First-principles data

DFT (r2SCAN) run on Ni4Zr5P4 (space group I4/m) finished: rigidity modulus = 98.6 GPa, E-modulus = 249 GPa, Poisson's ratio (μ) = 0.26, volumetric mass density = 7.03 g/cm3, incompressibility K = 176 GPa, AU = 0.07
HSE06 with spin–orbit coupling run on LiYMo2O8 (space group P-1), electrons (remark: The electrons are so heavy that they may hop rather than move in bands, which the calculation assumes) finished: thermopower S with 1e+18 carriers/cm³ at 600 K = -820 μV/K, thermopower S with 1e+19 carriers/cm³ at 600 K = -622 μV/K, thermopower S with 1e+20 carriers/cm³ at 600 K = -424 μV/K, thermopower S with 1e+21 carriers/cm³ at 600 K = -225 μV/K
r²SCAN+U run on Cr2SrO4 (space group P21/m) finished: Pugh ratio (K/G) = 1.94, longitudinal sound velocity = 7.06 km s⁻¹, speed of sound (transverse waves) = 3.90 km s⁻¹, average elastic wave velocity vm = 4.35 km s⁻¹, θD = 565 K, κph,min = 1.6 W/m·K
DFT (PBEsol) run on InAgSnCu (space group Pmm2) finished: density of states N(E) averaged over approximately EF ± 0.2 eV = 0.347 states/eV per atom
r²SCAN+rVV10 run on Li2C2N8·2H2O (space group P-1), at 300 K finished: frequency ω at which the normalized cumulative κL of 100 nm grains reaches 50% = 75 1/cm, frequency ω at which the normalized cumulative κL of 100 nm grains reaches 90% = 164 1/cm
SCAN run on CsCl-type CuSc finished: length of lattice vector a = 3.225 angstrom [lab value: a = 3.257 Å (experimental lattice constant quoted from earlier work)]
r²SCAN+rVV10 run on Cs4HClF2 (space group P2/m) finished: ΔE_hull = 37 meV per atom, cohesive energy = 3.15 eV per atom, volumetric mass density = 4.03 g/cm3
DFT (r2SCAN) run on Ir2PdMgO6 (space group Cmmm) finished: modulus of the Ir atomic spin moment with SO coupling = 0.29 Bohr magnetons, total spin moment (SOC included) = 1.21 μB per formula unit